Compound	Symmetry	Case	Method	Remark	Calculated band gap E_g [eV]	experiment
NiRh2Sn4	R-3m, #166	-	DFT (r2SCAN)	-	0.00	-
Al3PAs2	P63mc	-3% uniaxial strain along [1-100], other dimensions held	DFT (r2SCAN)	-	1.68	-
Cs3RbMn2I8	P-3m1	-	r2SCAN+U+rVV10	-	3.72	-
SrCa2N2	C2/m, #12	-	hybrid DFT (HSE06)	-	0.86	-
TiV2Ir	F-43m, #216	-	vdW-DF-C09	-	0.00	-
Hg2Al3	P-3m1	-	hybrid DFT (HSE06)	-	0.00	-
ScTa3Ru4	P4/mmm, #123	-	hybrid DFT (HSE06)	-	0.00	-
CaBiMgO4	Imma, #74	-	DFT (r2SCAN)	-	0.00	-
L12 VRh3	-	+2.4% (111) biaxial strain, out-of-plane dimension fixed	TPSS	-	0.00	-
NiZnSi6N6	Fm-3m, #225	-	PBEsol+DMFT	-	0.00	-
BaZn2Al	Cmcm, #63	-	DFT (r2SCAN)	-	0.00	-
chalcopyrite ZnGeP2	-	-	hybrid DFT (HSE06)	-	1.91	band gap 2.1 eV (single crystal, 300 K)
InSb2Se4Br	C2/m	on the r2SCAN+rVV10 structure	B3LYP	it relaxed far from the starting structure	1.97	band gap 1.35 eV (UV-vis diffuse reflectance)
C2H6Cd	P21/c, #14	under 2 GPa pressure	rVV10	-	3.55	-
Cs3KSnO4	P21/c, #14	-	hybrid DFT (HSE06)	-	4.03	-
FeCuZn	Pbcm, #57	-	DFT (r2SCAN)	-	0.00	-
TlSnIF2	P21/m, #11	-	hybrid DFT (HSE06)	-	3.06	-
Ba2AgGa	R3m, #160	-	hybrid DFT (HSE06)	-	0.00	-
Ba3Br5Cl	C2/c, #15	-	hybrid DFT (HSE06)	-	5.84	-
Hf2ZrTi2S10	C2/m, #12	-	SOGGA	-	0.32	-
KInTe2	I4/mcm, #140	-	M05-2X	-	4.13	-
FeCl4	Cmmm, #65	-	r2SCAN+U+rVV10	-	0.00	-
Pd2Si	Fm-3m	-	AM05	-	0.00	Pd2Si (P-62m): band gap 0 eV (a metal, no gap)
CoPtF6	R-3, #148	(10-10) biaxial strain, ε = +1.6%	hybrid DFT (HSE06)	doubtful: two programs disagree under PBEsol	3.67	-